{"compound": "LaOBr", "space_group": "P4/nmm", "experiment": "optical gap = 5.35 eV (powder, diffuse reflectance edge)", "method": "HSE06", "calculated least direct gap [eV]": 5.18}
{"compound": "Sc₂(SO₃)(SO₄)₂", "space_group": "Cc", "method": "r2SCAN", "calculated least direct gap [eV]": 4.15}
{"compound": "Cs₃PbBr₅", "space_group": "C2/c", "method": "HSE06", "calculated least direct gap [eV]": 4.29}
{"compound": "K₂BaSnSe₄", "space_group": "I-42d", "method": "PBE", "calculated least direct gap [eV]": 1.06}
{"compound": "TlHg₃O₂F₃", "space_group": "C2", "method": "HSE06", "calculated least direct gap [eV]": 3.11}
{"compound": "TaI₂Cl₂", "space_group": "Immm", "method": "HSE06", "calculated least direct gap [eV]": 2.01}
{"compound": "PbGeS₃", "space_group": "P2₁/c", "experiment": "band gap = 2.57 eV (monoclinic)", "method": "HSE06", "calculated least direct gap [eV]": 2.88}
{"compound": "alpha-SnS", "space_group": "Pnma", "experiment": "smallest direct gap = 1.3 eV (orthorhombic)", "method": "HSE06", "calculated least direct gap [eV]": 1.70}
{"compound": "RbNa₂CuSe₂", "space_group": "I4/mmm", "method": "HSE06", "calculated least direct gap [eV]": 3.19}
{"compound": "BeS", "space_group": "P42/mnm", "experiment": "BeS (ZnS type, F-43m): density = 2.36 g/cm³", "method": "HSE06", "calculated least direct gap [eV]": 4.94, "density [g/cm³]": 2.28, "energy above competing phases [meV/atom]": 58}
{"compound": "RbSb(BO3)2", "space_group": "R-3m", "method": "r2SCAN", "calculated least direct gap [eV]": 2.90}
{"compound": "RbPb", "space_group": "I4₁/acd", "system": "spin polarization neglected", "method": "r2SCAN+rVV10", "calculated least direct gap [eV]": 0.80}